Computed values

Formula & Symmetry & Theory & Result & measured \\
\hline
cubic ytterbium (Yb) & Fm$\bar{3}$m, No. 225 & r²SCAN & volume 35.1 Å³/atom & volume 41.28 Å³/atom (diffraction) \\
orthorhombic Cd$_{4}$TeSe$_{3}$ & Pmm2, No. 25 & HSE06+D3 & theoretical band gap 1.35 eV & - \\
hexagonal magnesium monosulfide (MgS) & P6$_{3}$/m, No. 176 & r²SCAN+rVV10 shifted to the HSE06 gap & onset of direct absorption at 1 per μm 4.77 eV; theoretical onset above band gap 0.10 eV; onset of direct absorption at 10 per μm 5.47 eV; direct absorption at 589 nm 0.00 per μm; efficiency of an ideal solar cell 0.5 μm thick by direct absorption 0.0 % & - \\
orthorhombic CsBaCoF$_{6}$ & Imma, No. 74 & r²SCAN+U & distance to the next valence band of its spin 0.09 eV & - \\